DFT results

titanium dioxide (110) [P42/mnm] on top of gallium antimonide (110) by r2SCAN+rVV10 with HSE06 band edges → valence offset (film less substrate) -2.41 eV, conduction offset (film less substrate) 0.35 eV
Ca3Pt (space group Cmcm, No. 63) by r2SCAN+rVV10 → elastic constant (C11) 61.6 GPa, elastic constant (C12) 25.0 GPa, elastic constant (C13) 25.9 GPa, elastic constant (C22) 35.6 GPa, elastic constant (C23) 15.5 GPa, elastic constant (C33) 58.8 GPa
Ca6AgGa5 (space group Cmmm) by DFT (r2SCAN) → resistivity times mean free path along worst axis 17.0 ×10⁻¹⁶ Ω m²
BaSn2S4 (space group Pnma) by r2SCAN+rVV10 → elastic constant (C11) 32.7 GPa, elastic constant (C12) 35.7 GPa, elastic constant (C13) 24.4 GPa, elastic constant (C22) 50.1 GPa, elastic constant (C23) 34.7 GPa, elastic constant (C33) 56.7 GPa
AgIn2PSe2(100) slab (space group I-4m2, No. 119), 4.2 Å thick film by MS1 → computed band gap 0.52 eV
TeAsCl (space group P3m1, No. 156) by MS0 (remark: doubtful: it includes the strain energy of another functional's geometry) → formation energy -0.32 eV per atom
ZrWMoO8 (space group P3m1, No. 156) by r2SCAN+rVV10 → exfoliation energy 31.7 meV/Å², exfoliation energy 88 meV/atom, layer step in vacuum level 0.28 eV
K3YAc2S6 (space group C2/m, No. 12) by r2SCAN+rVV10 shifted to the HSE06 gap → onset of direct absorption at 1 per μm 3.83 eV, computed onset above band gap 0.21 eV, onset of direct absorption at 10 per μm 4.02 eV, direct absorption at 589 nm 0.00 per μm, efficiency of an ideal solar cell 0.5 μm thick by direct absorption 0.2 %
BaGaAlS4 (space group P4/nbm) by r2SCAN+rVV10 → isochoric specific heat at 298 K 0.426 J/(g K)
Cs2InBiBr6 (space group Fm-3m, No. 225) by hybrid DFT (HSE06) → lattice constant a 11.90 Å, density 4.208 g/cm³, mean distance to the nearest neighbour 3.153 Å, shortest distance from Bi to its first shell of neighbours 2.859 Å, longest distance from Bi to its first shell of neighbours 2.859 Å
ZrSeTe (space group P21/m, No. 11), ultrathin sheet, 2L by rVV10 → cleavage energy 0.40 J/m²
LaTe2 (space group Pma2, No. 28) by r2SCAN+SOC (remark: The undoped crystal's own electrons and holes change the coefficient by 10 μV/K or more up to 10²⁰ per cm³ at 300 K, up to 10²⁰ at 600 K and up to 10²⁰ at 900 K, and the second set's often at heavier doping and lower temperature too. Those values hang on the overlap, and on giving electrons and holes the same relaxation time. r2SCAN can close a real gap. HSE06 gives these bands no gap) → undoped conductivity over relaxation time (c, 300 K) 2.6 ×10¹⁸ per Ω m s, undoped conductivity over relaxation time (c, 600 K) 2.7 ×10¹⁸ per Ω m s, undoped conductivity over relaxation time (c, 900 K) 3.0 ×10¹⁸ per Ω m s
CsBr3 (space group Pnma, No. 62) by r2SCAN+rVV10 → hole mass (along a) 1.7 m_e, hole mass (along c) 3.5 m_e, hole mass (along b) 17 m_e
Au3Cu (space group I4/mmm, No. 139), biaxially strained by +1.2% in the (100) plane by DFT (r2SCAN) → volume 16.2 Å³ per atom [experiment: unstrained Au3Cu (Pm-3m): volume = 15.58 Å³/atom (diffraction)]
aluminum nitride (0001)A/Zr2N2S(0001) interface by r2SCAN+rVV10 → work of separation 3.23 J/m², shortest distance across 1.86 Å, interface dipole -1.65 eV
GaAl4P5 (space group Imm2, No. 44), Cr incorporated on the Ga sublattice by r2SCAN with HSE06 band edges → zero phonon line (electron capture at charge +1) 1.42 eV, relaxation energy (electron capture at charge +1) 0.26 eV, mean phonon energy (electron capture at charge +1) 38 meV, lower bound on the Huang Rhys factor (electron capture at charge +1) 6.9, classical barrier to nonradiative capture (electron capture at charge +1) 1.27 eV, emission peak if radiative (electron capture at charge +1) 1.16 eV
K2U2VSe6 (space group C2/m, No. 12) by r2SCAN+rVV10 shifted to the HSE06 gap → refractive index at long wavelengths 2.77, electronic permittivity 7.70, refractive index at 589 nm 2.08, birefringence at long wavelengths 0.992, birefringence at 589 nm 2.344, onset of direct absorption at 1 per μm 1.85 eV
Cu2ZnTiS4 (space group I-42m, No. 121) by DFT (r2SCAN) → rms displacement along one axis at 0 K (Cu) 0.054 Å, rms displacement along one axis at 0 K (Zn) 0.050 Å, rms displacement along one axis at 0 K (Ti) 0.046 Å, rms displacement along one axis at 0 K (S) 0.052 Å
melt-quenched amorphous Sb60Te40 by r2SCAN+rVV10 (remark: a learned potential made the glass) → density 6.00 g/cm³
La4O (space group Pm-3m, No. 221), biaxially strained by -2.4% in the (110) plane by hybrid DFT (HSE06) (remark: without LO-TO splitting) → highest zone-center phonon frequency 271 cm⁻¹
CaSe2O5 (space group Pbca, No. 61), C incorporated on the O sublattice, 8c position, (x, y, z) = (0.21, 0.21, 0.01), growth chemical potentials minimizing the defect's E_form by r2SCAN with HSE06 band edges (remark: further charges may be stable) → formation energy with Fermi level in mid gap 5.91 eV
Ag2HgF4 (space group Imma) by DFT (r2SCAN) → energy above hull 68 meV/atom, cohesive energy 2.67 eV/atom, density 7.03 g/cm³, formation energy with spin-orbit coupling -1.275 eV/atom
Tl2PuI4Br2 (space group C2/m, No. 12) by r2SCAN+rVV10 → magnetisation 0.13 T
Sc3TiIn4 (space group P4/mmm, No. 123) by DFT (r2SCAN) → states at the Fermi level 0.46 per eV per atom
beta-MoSi2 (space group P6222, No. 180) by r2SCAN+SOC (remark: The undoped crystal's own electrons and holes change the coefficient by 10 μV/K or more up to 10¹⁹ per cm³ at 300 K, up to 10²⁰ at 600 K and up to 10²⁰ at 900 K, and the second set's often at heavier doping and lower temperature too. Those values hang on the gap, and on giving electrons and holes the same relaxation time. HSE06 gives these bands a gap of 0.54 eV) → undoped Seebeck coefficient (a, 300 K) -52 μV/K, undoped Seebeck coefficient (a, 600 K) -30 μV/K, undoped Seebeck coefficient (a, 900 K) -10 μV/K, undoped Seebeck coefficient (c, 300 K) 46 μV/K, undoped Seebeck coefficient (c, 600 K) 69 μV/K, undoped Seebeck coefficient (c, 900 K) 111 μV/K
RbScAu2Sb2 (space group P-3m1) by r2SCAN+rVV10 → reflectance (450 nm) 36 %, reflectance (550 nm) 49 %, reflectance (633 nm) 47 %, reflectance (650 nm) 45 %
Mn3Ga2Al (space group Cmmm, No. 65) by DFT (r2SCAN) → shear modulus 71 GPa, Young's modulus 172 GPa
RbSc5Te4Se4 (space group Cm, No. 8) by hybrid DFT (HSE06) → computed band gap 1.32 eV
Ta2RuPtSn2 (space group I-42d, No. 122), N incorporated on the Sn sublattice by hybrid DFT (HSE06) → transition level above valence band (-1/-2) 0.85 eV, transition level below conduction band (-1/-2) 0.59 eV, transition level above valence band (-2/-3) 1.01 eV, transition level below conduction band (-2/-3) 0.43 eV
FeAl12 (space group Im-3) by PBEsol+DMFT at 600 K with a fixed double counting → magnetic ions' share of the states at the poorer edge of the gap by DMFT, taken as 0 if there is no gap or a wide band sets it 0.00 %
KNbO3/BaTiO3 on SrTiO3(001) by a dielectric-dependent hybrid+SOC → computed first layer's gap 2.98 eV, computed second layer's gap 3.20 eV
Sr4Au3Ge (space group Pmm2, No. 25) by DFT (r2SCAN) → computed band gap with spin-orbit coupling 0.00 eV